Simulation summary

compound; space group; system; method; remark; result; observed
ZrAl2B28; P1; -; r2SCAN; -; volume 7.9 Å³/atom; -
monoclinic SmSbO4; P2_1/c, monoclinic; -; r2SCAN; -; static dielectric constant 14.7; -
monoclinic Ag5Br2F3; C2/m, monoclinic; -; r2SCAN; -; "hole mass (along b) 0.51 m_e; hole mass (along c) 5.1 m_e; hole mass (normal to the bc plane) 8.6 m_e"; -
monoclinic Pd2Ni2Zr2HfAs4; Pm, monoclinic; -; r2SCAN; -; "field gradient Vzz (Hf) 13.4 ×10²¹ V/m²; field gradient's asymmetry (Hf) 0.67; quadrupole coupling size (Hf) 1090 MHz; highest NQR line (Hf) 222 MHz"; -
rhombohedral Sb2TeSe2; R-3m, rhombohedral; -; r²SCAN+rVV10; -; "nearest neighbours (Sb–Se) 2.81 Å; nearest neighbours (Sb–Te) 3.15 Å"; -
orthorhombic CuP4Se4I; Cmce, orthorhombic; temperature: 300 K; r²SCAN+rVV10; -; "frequency below which heat is carried (50%) 29 cm-1; frequency below which heat is carried (90%) 115 cm-1"; -
tetragonal Ir3RhZr2Si4; P-4m2, tetragonal; -; r2SCAN; -; mean interband ε2 from 800 to 2500 nm 27; -
monoclinic CoRbAsCl6; C2, monoclinic; -; r²SCAN+U+rVV10; -; "energy above hull 70 meV/atom; density 2.79 g/cm³"; -
Ba2PdAg; P4/mmm; -; r2SCAN; -; states at the Fermi level 0.54 per eV per atom; -
CrSeI; I41md; -; HSE06; -; calculated band gap 1.10 eV; -
monoclinic PuNaCsO3; P2_1/m, monoclinic; -; r2SCAN; -; "effective density of valence states at 300 K 2.3e+20 per cm³; distance to the next valence band of its spin 0.18 eV; distance to the valence top of the other spin 1.96 eV"; -
tetragonal Pt2La2Te; I4/mmm, tetragonal; -; r²SCAN+rVV10; -; "colour CIELAB (L*) 72; colour CIELAB (a*) 2; colour CIELAB (b*) 7; colour CIELAB (C*) 7"; -
double perovskite NbInCa2O6; -; (1 0 -1) surface plane, outermost layer O, subsurface O, O and Ca, from the bulk band edges; HSE06; -; surface ionization energy 7.42 eV; -
cubic Ca3SrF8; Pm-3m, cubic; -; r²SCAN+SOC; -; "valence spin splitting 0.00 meV; valence spin splitting coefficient α 0.00 eV Å; conduction spin splitting 0.00 meV; conduction spin splitting coefficient α 0.00 eV Å"; -
orthorhombic ScFeSr2O5; Cmc2_1, orthorhombic; temperature: 300 K; r²SCAN+U; -; "frequency below which heat is carried in 100 nm grains (50%) 88 cm-1; frequency below which heat is carried in 100 nm grains (90%) 276 cm-1"; -
tetragonal GaPd5P; P4/mmm, tetragonal; -; r2SCAN; -; resistivity times mean free path along worst axis 42.9 ×10⁻¹⁶ Ω m²; -
tetragonal K2SeCl4; I4/mmm, tetragonal; -; r²SCAN+rVV10; -; "field gradient Vzz (Cl) 17.3 ×10²¹ V/m²; field gradient's asymmetry (Cl) 0.13; quadrupole coupling size (Cl) 34.2 MHz; highest NQR line (Cl) 17.1 MHz"; -
stannite ZnCu2GeS4; -; -; HSE06; -; calculated band gap 1.67 eV; band gap 2.25 eV (stannite, 300 K, direct)
orthorhombic Ga4LaBa; Immm, orthorhombic; -; r2SCAN; -; "plasma frequency 2.48 eV; rms Fermi velocity 3.55 ×10⁵ m/s; resistivity times mean free path 31.1 ×10⁻¹⁶ Ω m²; lowest plasma frequency 1.66 eV; highest plasma frequency 2.92 eV; resistivity times mean free path along best axis 24.5 ×10⁻¹⁶ Ω m²"; -
orthorhombic Sc3P2; Pnma, orthorhombic; (0 1 0) surface plane, 7.5 Å thick film; r2SCAN; -; surface energy 1.69 J/m2; -
monoclinic Zn2Au2LaMg; C2/m, monoclinic; -; r2SCAN; -; volume 20.5 Å³/atom; -
monoclinic TaLiS3; C2/m, monoclinic; -; HSE06; -; "calculated least direct gap 1.80 eV; calculated band gap with spin-orbit coupling 1.72 eV; calculated least direct gap with spin-orbit coupling 1.79 eV"; -
monoclinic PtRh2Ru3; C2/m, monoclinic; -; r2SCAN; -; "electrons per atom (filled shells, Ru 4d) 7.1; band centre from the Fermi level (filled shells, Ru 4d) -3.20 eV; electrons per atom (filled shells, Rh 4d) 8.2; band centre from the Fermi level (filled shells, Rh 4d) -3.00 eV; electrons per atom (filled shells, Pt 5d) 8.8; band centre from the Fermi level (filled shells, Pt 5d) -3.98 eV"; -
HgIn4P4S; R3m; self-trapped hole; r²SCAN+rVV10; no self-trapped carrier was found; trapping energy 0.00 eV; -
cubic GaAu3Ca; Pa-3, cubic; dilute Si dopant; r2SCAN; it replaces Ga; "heat of solution at saturation 0.15 eV; change of volume -3.0 Å³ per solute atom"; -
A15 PtNb3; Pm-3n, cubic; -; PBEsol+SOC; -; "superconducting gap 2.7 meV; gap spread 25 %; London penetration depth 130 nm; coherence length 5.5 nm; Sommerfeld coefficient with phonon enhancement 28 mJ/(K² mol of formula units); states of both spins at Fermi level 1.25 per eV per atom"; -
Sr2RuGa2; C2/m; -; r2SCAN; -; "electrons per atom (filled shells, Ru 4d) 7.7; band centre from the Fermi level (filled shells, Ru 4d) -1.72 eV; electrons per atom (filled shells, Ga 4s) 1.4; band centre from the Fermi level (filled shells, Ga 4s) -6.11 eV; electrons per atom (filled shells, Ga 4p) 2.5; band centre from the Fermi level (filled shells, Ga 4p) -1.79 eV"; -
tetragonal GaHg2CuS4; I-4, tetragonal; -; HSE06; -; "calculated widest gap near the Fermi level 1.045 eV; calculated gap between filled and empty levels 1.045 eV"; -
tetragonal Os2SrRb2O7; I4/mmm, tetragonal; -; r2SCAN; -; "mean Bader basin volume (Rb) 23.2 Å³; mean Bader basin volume (Sr) 15.3 Å³; mean Bader basin volume (Os) 10.6 Å³; mean Bader basin volume (O) 12.6 Å³"; -
hexagonal MoS2(0001) with a CaMg2Bi2(0001) overlayer; -; -; r²SCAN+rVV10; -; "work of separation 0.46 J/m²; shortest distance across 2.71 Å"; -
kyawthuite (BiSbO4); -; -; r2SCAN; -; volume 13.1 Å³/atom; volume 12.86 Å³/atom (293 K, diffraction)
Pt2S2SeTe; P21/m; at 0.5 GPa; r²SCAN+D3(BJ); -; "longest distance from Te to its first shell of neighbours 2.665 Å; change in volume -2.273 %"; -